We ran DFT (r2SCAN) on the (110) surface of Ba4HfTi3O12 [I4mm] (ending in half a plane of O over Ba2Ti2O2 and, on the other side, ending in half a plane of O over Ba2HfTiO2) and found that its surface energy γ̄ (mean of top and bottom surfaces) is 1.30 J/m2, its filled surface-state level above E$_{v}$ is 0.15 eV and its mean direction-averaged surface stress (tensile positive) is -0.2 N/m.

We ran DFT (r2SCAN) on Ti$_{3}$VGa$_{2}$ [Cmmm, No. 65] and found that its magnitude of e²qQ/h at the Ga site is 6.80 MHz and its highest NQR transition frequency for Ga is 3.40 MHz.

We ran r2SCAN+rVV10 on RbRuCl$_{6}$ [R$\bar{3}$m, No. 166] and found that its largest magnetic moment from the spin density integrated over an atomic sphere is 1.75 μB.

When Sc2Zn3Al3 [Pmmm] is calculated with DFT (r2SCAN), the modulus of elasticity in shear is 65.9 GPa, the E is 159 GPa, the Poisson's coefficient ν is 0.20, the calculated density is 4.57 g cm⁻³, the bulk modulus is 89.0 GPa and the A$_{U}$ is 0.23.

When Hf$_{4}$CF$_{3}$ [Pm$\bar{3}$m, No. 221] is calculated with DFT (LDA), the density of states N(E) averaged over approximately E$_{F}$ ± 0.2 eV is 0.518 states/eV per atom.

When BaCuAsS$_{4}$ [I$\bar{4}$, No. 82] is calculated with r2SCAN+rVV10 and r2SCAN (remark: signs depend on the cell's orientation), the piezoelectric coefficient d$_{14}$ is -3.6 pC/N, the piezoelectric coefficient d$_{15}$ is -12.6 pC/N, the piezoelectric coefficient d$_{31}$ is -2.9 pC/N and the piezoelectric coefficient d$_{36}$ is -14.3 pC/N.

We ran DFT (r2SCAN) on Ta$_{3}$V$_{3}$Ir$_{2}$ [Pmm2, No. 25] and found that its per-atom electron population of the occupied Ta(5d) states is 4.1, its DOS-weighted average of E − E$_{F}$ over occupied Ta 5d states is -2.73 eV, its per-atom electron population of the occupied V(3d) states is 3.9, its DOS-weighted average of E − E$_{F}$ over occupied V 3d states is -1.81 eV, its per-atom electron population of the occupied Ir(5d) states is 7.8 and its DOS-weighted average of E − E$_{F}$ over occupied Ir 5d states is -3.86 eV.

We ran DFT (r2SCAN) on ordered Hf$_{0.75}$Zr$_{2.25}$O [R32, No. 155] and found that its DOS at the Fermi level (SOC included) is 0.35 per eV per atom and its cohesive energy per atom with spin-orbit coupling (SOC) is 6.49 eV atom⁻¹.

We ran r2SCAN with HSE06 band edges on Cr on Hf's site in HfO2 [Pca21] and found that its (2+/+) thermodynamic transition level above the valence band edge is 0.93 eV, its (2+/+) thermodynamic transition level below the conduction band edge is 5.16 eV, its (+/0) thermodynamic transition level above the valence band edge is 1.38 eV, its (+/0) thermodynamic transition level below the conduction band edge is 4.70 eV, its (0/-) thermodynamic transition level above the valence band edge is 1.95 eV and its (0/-) thermodynamic transition level below the conduction band edge is 4.14 eV.

When AuInSb [P3m1, No. 156] is calculated with HSEsol+SOC, the density of states N(E) averaged over approximately E$_{F}$ ± 0.2 eV is 0.416 states/eV per atom and the average electron speed at the Fermi level is 11.45 10⁵ m/s.

We ran DFT (r2SCAN) on Ba$_{2}$In [I4/mmm, No. 139] and found that its logarithmic derivative of the magnetic moment with respect to volume is 1.95.

When MgAgAs-type TmAuSn is calculated with DFT (r2SCAN), the mean atomic volume is 24.2 Å^3/atom. As measured, it has a volume of 23.86 Å³/atom (diffraction).